First-principles data

compound  space group  expt.  theory  PBEsol specific heat at constant pressure at 300 K [J/(mol K)]
Si$_3$Ti$_4$V  #140  -  PBEsol, quasi-harmonic to first order, at constant pressure  180.0
Hg$_3$Sr$_3$TbTl  #166  -  PBEsol, quasi-harmonic to first order, at constant pressure, with the electrons' part, if any  206.4
wolframite-type manganese(II) tungstate (MnWO4)  -  heat capacity 114.7 J/(mol K) (298.15 K, adiabatic calorimetry)  PBEsol, quasi-harmonic to first order, at constant pressure, with the electrons' part, if any  115.2
BaSi2  P63/mmc  -  PBEsol, quasi-harmonic to first order, at constant pressure, with the electrons' part, if any  69.6